* cubic YHO (F-43m): an estimate of Ce³⁺'s light (PBEsol ΔSCF and a learned potential's force constants, scaled to measurement) estimated energy of Ce³⁺'s 5d-4f emission 2.25 eV